{"compound": "orthorhombic BaF₂", "lab value": "BaF2 (Fm-3m): heat capacity = 71.1 J/(mol K) (300.7 K), standard entropy = 96.4 J/(mol K) (298 K); BaF2 (fluorite, Fm-3m): Grüneisen parameter = 1.806 (single crystal, 298 K)", "method": "r2SCAN", "lowest optical phonon at the zone centre (negative if imaginary) [cm⁻¹]": 44.26, "mean linear thermal expansion coefficient at 300 K [10⁻⁶/K]": 20.70, "mean Grüneisen parameter at 300 K": 1.765, "heat capacity at constant pressure at 300 K [J/(mol K)]": 71.94, "entropy at 298.15 K [J/(mol K)]": 97.98}
{"compound": "Y2Mn2Co15", "space_group": "R-3m", "method": "r2SCAN", "energy above hull [meV/atom]": 2, "cohesive energy [eV/atom]": 4.61, "states at Fermi level [per eV per atom]": 0.58, "unenhanced Sommerfeld coefficient [mJ/(mol K²)]": 26.0, "density [g/cm³]": 7.95}
{"compound": "TiRuPtAl", "space_group": "P4mm, No. 99", "method": "PBEsol", "lowest optical phonon at the zone centre (negative if imaginary) [cm⁻¹]": 127.6, "mean linear thermal expansion coefficient at 300 K [10⁻⁶/K]": 8.647, "thermal expansion coefficient across the c axis at 300 K [10⁻⁶/K]": 7.983, "thermal expansion coefficient along the c axis at 300 K [10⁻⁶/K]": 9.976, "mean Grüneisen parameter at 300 K": 2.080, "heat capacity at constant pressure at 300 K [J/(mol K)]": 94.40}
{"compound": "BaPtCd₂", "space_group": "Cmcm, No. 63", "method": "r2SCAN", "energy above hull [meV/atom]": 0.0, "cohesive energy [eV/atom]": 3.06, "states at Fermi level [per eV per atom]": 0.49, "unenhanced Sommerfeld coefficient [mJ/(mol K²)]": 4.60, "density [g/cm³]": 8.85, "formation energy with spin-orbit coupling [eV/atom]": -0.569}
{"compound": "ScCu₂Au", "space_group": "Pmmn, No. 59", "method": "r2SCAN", "energy above hull [meV/atom]": 65, "cohesive energy [eV/atom]": 4.21, "states at Fermi level [per eV per atom]": 0.43, "unenhanced Sommerfeld coefficient [mJ/(mol K²)]": 4.04, "density [g/cm³]": 10.08, "formation energy with spin-orbit coupling [eV/atom]": -0.416}
{"compound": "Y2MnAgC", "space_group": "P4/mmm", "method": "r2SCAN", "energy above hull [meV/atom]": 0.0, "cohesive energy [eV/atom]": 4.77, "states at Fermi level [per eV per atom]": 0.38, "unenhanced Sommerfeld coefficient [mJ/(mol K²)]": 4.45, "density [g/cm³]": 6.04}
{"compound": "VNi4Ru", "space_group": "Cmcm", "method": "r2SCAN", "energy above hull [meV/atom]": 63, "cohesive energy [eV/atom]": 5.02, "states at Fermi level [per eV per atom]": 0.57, "unenhanced Sommerfeld coefficient [mJ/(mol K²)]": 8.10, "density [g/cm³]": 9.49}
{"compound": "SrGeWO₆", "space_group": "P312, No. 149", "method": "r2SCAN", "isochoric heat capacity (50 K) [J/(mol K)]": 32.4, "isochoric heat capacity (100 K) [J/(mol K)]": 72.0, "isochoric heat capacity (200 K) [J/(mol K)]": 130.5, "isochoric heat capacity (298 K) [J/(mol K)]": 166.5, "isochoric heat capacity (600 K) [J/(mol K)]": 206.1, "isochoric heat capacity (1000 K) [J/(mol K)]": 216.9}
{"compound": "MgPt₆Sb", "space_group": "Fm3̄m, No. 225", "method": "r2SCAN", "energy above hull [meV/atom]": 42, "cohesive energy [eV/atom]": 5.22, "states at Fermi level [per eV per atom]": 0.62, "unenhanced Sommerfeld coefficient [mJ/(mol K²)]": 11.76, "density [g/cm³]": 17.25, "formation energy with spin-orbit coupling [eV/atom]": -0.394}
{"compound": "Co3N", "space_group": "P6322", "system": "+1.6% biaxial strain in the (10-10) plane, other dimensions held", "method": "PBEsol+DMFT", "electronic heat capacity coefficient γ [mJ/(mol K²)]": 44.64}
{"compound": "Ca₂CuO₃", "space_group": "Immm, No. 71", "lab value": "highest zone-centre phonon = 670 cm⁻¹ (powder, FTIR transmission)", "method": "harmonic phonons in HSE06 (with PBEsol+U's Born charges)", "vibrational entropy at 298 K by HSE06 [J/(mol K)]": 125.4, "harmonic heat capacity at 298 K by HSE06 [J/(mol K)]": 123.6, "ratio of the lowest phonon gap's upper edge to its lower (1 if there is no gap) by HSE06": 1.08, "highest phonon at Γ without the LO shift by HSE06 [cm⁻¹]": 675, "most imaginary phonon (negative, or 0 if there is none) by HSE06 [cm⁻¹]": 0, "lowest optical phonon at Γ (negative if imaginary) by HSE06 [cm⁻¹]": 147}
{"compound": "V₂MoS₅Te", "space_group": "P3m1, No. 156", "system": "on the lattice of W2MoS5Te", "method": "PBEsol+DMFT", "electronic heat capacity coefficient γ [mJ/(mol K²)]": 40.788}
{"compound": "Zr3Co8Ga", "space_group": "P3m1", "method": "r2SCAN", "energy above hull [meV/atom]": 74, "cohesive energy [eV/atom]": 5.02, "states at Fermi level [per eV per atom]": 0.75, "unenhanced Sommerfeld coefficient [mJ/(mol K²)]": 21.4, "density [g/cm³]": 8.33}
{"compound": "Ba₂Mg(BO₃)₂", "space_group": "R3̄m, No. 166", "method": "r2SCAN", "isochoric heat capacity (50 K) [J/(mol K)]": 36, "isochoric heat capacity (100 K) [J/(mol K)]": 90, "isochoric heat capacity (200 K) [J/(mol K)]": 154, "isochoric heat capacity (298 K) [J/(mol K)]": 188, "isochoric heat capacity (600 K) [J/(mol K)]": 239, "isochoric heat capacity (1000 K) [J/(mol K)]": 260}
{"compound": "Mo₃Fe₃C", "space_group": "Fd3̄m, No. 227", "method": "r2SCAN", "energy above hull [meV/atom]": 59, "cohesive energy [eV/atom]": 5.50, "states at Fermi level [per eV per atom]": 0.79, "unenhanced Sommerfeld coefficient [mJ/(mol K²)]": 13.09, "density [g/cm³]": 8.87}
{"compound": "Ag₂GeSbSe₄", "space_group": "Pmn2₁, No. 31", "method": "r2SCAN+rVV10", "energy above hull [meV/atom]": 80, "cohesive energy [eV/atom]": 3.16, "states at Fermi level [per eV per atom]": 0.41, "unenhanced Sommerfeld coefficient [mJ/(mol K²)]": 7.84, "density [g/cm³]": 6.79, "formation energy with spin-orbit coupling [eV/atom]": -0.154}
{"compound": "Ca₈Pd₃Ag₂", "space_group": "Cmmm, No. 65", "method": "r2SCAN", "energy above hull [meV/atom]": 82, "cohesive energy [eV/atom]": 3.06, "states at Fermi level [per eV per atom]": 0.43, "unenhanced Sommerfeld coefficient [mJ/(mol K²)]": 13.3, "density [g/cm³]": 3.86}
{"compound": "CsSc(SeO₃)₂", "space_group": "Pnma, No. 62", "method": "r2SCAN", "isochoric heat capacity (50 K) [J/(mol K)]": 59, "isochoric heat capacity (100 K) [J/(mol K)]": 106, "isochoric heat capacity (200 K) [J/(mol K)]": 163, "isochoric heat capacity (298 K) [J/(mol K)]": 194, "isochoric heat capacity (600 K) [J/(mol K)]": 231, "isochoric heat capacity (1000 K) [J/(mol K)]": 242}
{"compound": "Ba₃MnNb₂O₉", "space_group": "P3̄m1, No. 164", "lab value": "volume = 13.93 Å³/atom (diffraction), density = 6.337 g/cm³ (perovskite, theoretical density from lattice constants)", "method": "r2SCAN+U", "volume at 300 K [Å³/atom]": 14.24, "density at 300 K [g/cm³]": 6.19, "static bulk modulus [GPa]": 142, "bulk modulus at 0 K [GPa]": 139, "bulk modulus at 300 K [GPa]": 135, "heat capacity at constant pressure at 300 K [J/(mol K)]": 315}
{"compound": "molybdenite (MoS₂)", "space_group": "P6₃/mmc, No. 194", "lab value": "heat capacity = 63.56 J/(mol K) (298 K)", "method": "r2SCAN+rVV10", "isochoric heat capacity (50 K) [J/(mol K)]": 6.9, "isochoric heat capacity (100 K) [J/(mol K)]": 24.0, "isochoric heat capacity (200 K) [J/(mol K)]": 51.3, "isochoric heat capacity (298 K) [J/(mol K)]": 62.4, "isochoric heat capacity (600 K) [J/(mol K)]": 71.4, "isochoric heat capacity (1000 K) [J/(mol K)]": 73.5}
{"compound": "ThPd", "space_group": "Pnma, No. 62", "method": "r2SCAN", "energy above hull [meV/atom]": 0.0, "cohesive energy [eV/atom]": 5.79, "states at Fermi level [per eV per atom]": 0.83, "unenhanced Sommerfeld coefficient [mJ/(mol K²)]": 3.92, "density [g/cm³]": 11.51, "formation energy with spin-orbit coupling [eV/atom]": -0.785}
{"compound": "AlB2-type UB₂", "lab value": "cohesive energy = 430.3 kcal/mol, or 6.22 eV per atom (derived from the formation enthalpy), Sommerfeld coefficient = 9.39 mJ/(mol K²), density = 12.7 g/cm³ (298 K), formation enthalpy = -161.5 kJ/mol (298 K)", "method": "r2SCAN", "energy above hull [meV/atom]": 0.0, "cohesive energy [eV/atom]": 6.55, "states at Fermi level [per eV per atom]": 0.66, "unenhanced Sommerfeld coefficient [mJ/(mol K²)]": 4.65, "density [g/cm³]": 12.9, "formation energy with spin-orbit coupling [eV/atom]": -0.626}
{"compound": "Rb₂MoS₄", "space_group": "Pnma, No. 62", "method": "r2SCAN+rVV10", "vibrational entropy (50 K) [J/(mol K)]": 51.8, "vibrational entropy (100 K) [J/(mol K)]": 119.0, "vibrational entropy (200 K) [J/(mol K)]": 210.0, "vibrational entropy (298 K) [J/(mol K)]": 271.6, "vibrational entropy (600 K) [J/(mol K)]": 387.1, "vibrational entropy (1000 K) [J/(mol K)]": 474.6}
{"compound": "NbCrFe", "space_group": "Amm2, No. 38", "method": "r2SCAN", "energy above hull [meV/atom]": 101, "cohesive energy [eV/atom]": 4.78, "states at Fermi level [per eV per atom]": 0.78, "unenhanced Sommerfeld coefficient [mJ/(mol K²)]": 5.52, "density [g/cm³]": 8.11}
{"compound": "Ba₃Fe₂Sn₇", "space_group": "Cmmm, No. 65", "method": "r2SCAN", "energy above hull [meV/atom]": 192, "cohesive energy [eV/atom]": 3.52, "states at Fermi level [per eV per atom]": 0.55, "unenhanced Sommerfeld coefficient [mJ/(mol K²)]": 15.6, "density [g/cm³]": 6.49, "formation energy with spin-orbit coupling [eV/atom]": -0.332}
{"compound": "AgRuAu₂", "space_group": "I4̄m2, No. 119", "method": "PBEsol+DMFT", "electronic heat capacity coefficient γ [mJ/(mol K²)]": 32.052}
{"compound": "MgNbRh2", "space_group": "I4/mmm", "method": "r2SCAN", "energy above hull [meV/atom]": 13, "cohesive energy [eV/atom]": 5.31, "states at Fermi level [per eV per atom]": 0.36, "unenhanced Sommerfeld coefficient [mJ/(mol K²)]": 3.40, "density [g/cm³]": 8.77}
{"compound": "Mn₆CAs₂", "space_group": "P3̄1m, No. 162", "system": "at 10 GPa", "method": "PBEsol+DMFT", "electronic heat capacity coefficient γ [mJ/(mol K²)]": 51.903}
{"compound": "Hf4SnTe5", "space_group": "C2/m", "method": "r2SCAN+rVV10", "energy above hull [meV/atom]": 113, "cohesive energy [eV/atom]": 5.01, "states at Fermi level [per eV per atom]": 0.38, "unenhanced Sommerfeld coefficient [mJ/(mol K²)]": 9.0, "density [g/cm³]": 8.70, "formation energy with spin-orbit coupling [eV/atom]": -0.737}
{"compound": "La2MgGaS5", "space_group": "Cmc21", "method": "r2SCAN", "energy above hull [meV/atom]": 107, "cohesive energy [eV/atom]": 4.87, "states at Fermi level [per eV per atom]": 0.20, "unenhanced Sommerfeld coefficient [mJ/(mol K²)]": 4.14, "density [g/cm³]": 4.49}
{"compound": "CaLa₂MgCo", "space_group": "P4/mmm, No. 123", "method": "r2SCAN", "energy above hull [meV/atom]": 88, "cohesive energy [eV/atom]": 3.27, "states at Fermi level [per eV per atom]": 0.75, "unenhanced Sommerfeld coefficient [mJ/(mol K²)]": 8.80, "density [g/cm³]": 4.39}
{"compound": "Zn₂Mn₃O₈", "space_group": "P6₃mc, No. 186", "method": "r2SCAN+U", "vibrational entropy (50 K) [J/(mol K)]": 8, "vibrational entropy (100 K) [J/(mol K)]": 39, "vibrational entropy (200 K) [J/(mol K)]": 122, "vibrational entropy (298 K) [J/(mol K)]": 203, "vibrational entropy (600 K) [J/(mol K)]": 391, "vibrational entropy (1000 K) [J/(mol K)]": 547}